Calculated properties

1. AlNb3Ru6Ti2 (space group Immm, orthorhombic): DFT-r2SCAN volume 14.9 Å³/atom
2. Ba2HgNRu (space group P4/mmm, tetragonal): DFT (LDA) volume 23.9 Å³/atom
3. Al2CuNiRh4 (space group P4/mmm, tetragonal): DFT-r2SCAN volume 12.9 Å³/atom
4. Al3Ir (space group P6_3/mmc, hexagonal): HSE03 volume 15.2 Å³/atom
5. Ag4Au2Ba3 (space group C2/m, monoclinic): DFT-r2SCAN volume 29.2 Å³/atom
6. BiIn7Mg4 (space group C2/m, monoclinic): DFT-r2SCAN volume 24.9 Å³/atom
7. PbSe2Te2Zn3 (space group Cmm2, orthorhombic): DFT-r2SCAN volume 28.2 Å³/atom
8. Pd2Ta (space group Immm, orthorhombic): DFT-PBEsol volume 15.3 Å³/atom; vs experimental value: volume = 15.36 Å³/atom (diffraction)
9. C18H10Cl2P2O4 (space group P2_1/c, monoclinic): r²SCAN+D3(BJ) volume 11.0 Å³/atom
10. Al3Ir7 (space group C2/m, monoclinic), -1% (010) biaxial strain: DFT-r2SCAN volume 13.8 Å³/atom
11. Al5Lu5MgO18Si (space group Cm, monoclinic): DFT-r2SCAN volume 10.9 Å³/atom
12. CuMoNb2 (space group P4/mmm, tetragonal): PET-OMat-S (machine-learned potential) volume 16.2 Å³/atom
13. CaCo2Cu4O14Sr4Y (space group C2/m, monoclinic): r²SCAN+U volume 12.9 Å³/atom
14. CaMgNi4 (space group F-43m, cubic): DFT (LDA) volume 13.2 Å³/atom
15. Be2Br8Pt (space group C2/m, monoclinic): r²SCAN+rVV10 volume 26.6 Å³/atom
16. InGa2AlSb4 (space group C2/m): SCAN+rVV10 volume 24.4 Å³/atom
17. LaMgInSe3 (space group Cmcm): r²SCAN+rVV10 volume 29.5 Å³/atom
18. B6ScV2 (space group P6/mmm, hexagonal): DFT-r2SCAN volume 8.5 Å³/atom
19. F5PdRb (space group Imma, orthorhombic): DFT-r2SCAN volume 17.3 Å³/atom
20. Al2Ga2GeSb2Te (space group C2, monoclinic): r²SCAN+rVV10 volume 27.6 Å³/atom
21. N8Si5Sr2 (space group Pmn2_1, orthorhombic): DFT-HSE06 volume 12.1 Å³/atom
22. BiO4Sc (space group Cmmm, orthorhombic): DFT-HSE06 volume 12.7 Å³/atom
23. Li2MgHgF6 (space group P4/mmm): rev-vdW-DF2 volume 15.7 Å³/atom
24. CaLi4P2 (space group R-3m, rhombohedral): DFT-r2SCAN volume 16.6 Å³/atom
25. SiZn2 (space group Fm-3m, cubic), -2% (001) biaxial strain: OFR2 volume 16.1 Å³/atom
26. AgGaPt2 (space group Fmmm, orthorhombic): PET-OMAD-S (machine-learned potential) volume 15.1 Å³/atom
27. C22H16F6N4O8S2U (space group P-1): r²SCAN+rVV10 volume 10.6 Å³/atom
28. A-site-ordered perovskite calcium copper ruthenate: DFT-PBEsol volume 10.0 Å³/atom; vs experimental value: volume = 10.25 Å³/atom (diffraction)
29. barium carbonate (space group R3m, rhombohedral), -1% (0001) biaxial strain: OFR2 volume 14.5 Å³/atom; vs experimental value: unstrained BaCO3 (Pnma): volume = 15.19 Å³/atom (diffraction)
30. BSc4 (space group R-3m, rhombohedral): DFT-r2SCAN volume 20.2 Å³/atom
31. zinc-blende magnesium selenide: DFT-PBEsol volume 26.1 Å³/atom
32. Ge2Li4N6Sr3 (space group C2/m, monoclinic): DFT-HSE06 volume 13.1 Å³/atom; vs experimental value: volume = 12.94 Å³/atom (diffraction)